When monoclinic Ba1 K3 Li6 Mn2 O8 (C2/c) is calculated with r2SCAN+U (remark: the magnetic order is undecided), the maximum magnetic moment on an individual atom is 3.82 μ_B, the magnetization is 0.00 T and the magnetic energy difference ΔE = E_other − EFM (lowest-energy other order) is -2 meV per magnetic atom.

We ran r2SCAN+U+rVV10 on tetragonal Cu1 F4 Sr1 (I4/mcm) and found that its maximum magnetic moment on an individual atom is 0.79 μ_B, its magnetization is 0.00 T and its magnetic energy difference ΔE = E_other − EFM (lowest-energy other order) is -1 meV per magnetic atom.

We ran r2SCAN meta-GGA on Y7B3 (R-3m) and found that its maximum magnetic moment on an individual atom is 0.48 μ_B, its magnetization is 0.09 T and its absolute DOS spin polarization at EF is 4 %.

When BiNiO3 (P-1) is calculated with r2SCAN+U+rVV10, the maximum magnetic moment on an individual atom is 1.66 μ_B, the magnetization is 0.00 T and the magnetic energy difference ΔE = E_other − EFM (lowest-energy other order) is -62.5 meV per magnetic atom. Measurements on it find an ordered moment of 1.76 μB (for Ni, 5 K, neutron powder diffraction).

We ran r2SCAN+U on Cu3PdO4 (Pmmm) and found that its maximum magnetic moment on an individual atom is 0.66 μ_B, its magnetization is 0.00 T and its magnetic energy difference ΔE = E_other − EFM (lowest-energy other order) is -41.6 meV per magnetic atom.

We ran r2SCAN+U on orthorhombic Ag2 Mo3 Ni2 O12 (P2₁2₁2₁) (remark: the magnetic order is undecided) and found that its maximum magnetic moment on an individual atom is 1.70 μ_B, its magnetization is 0.00 T and its magnetic energy difference ΔE = E_other − EFM (lowest-energy other order) is -2 meV per magnetic atom.

When shandite Rh₃Sn₂S₂ is calculated with r2SCAN+rVV10 (remark: the magnetic order is undecided), the maximum magnetic moment on an individual atom is 0.14 μ_B, the magnetization is 0.05 T, the absolute DOS spin polarization at EF is 5 % and the magnetic energy difference ΔE = E_other − EFM (lowest-energy other order) is 3.1 meV per magnetic atom.

When orthorhombic B6 Mn5 (Cmmm) is calculated with revTPSS (remark: the magnetic order is undecided), the maximum magnetic moment on an individual atom is 1.74 μ_B, the magnetization is 0.00 T, the absolute DOS spin polarization at EF is 0.00 % and the magnetic energy difference ΔE = E_other − EFM (lowest-energy other order) is -4 meV per magnetic atom.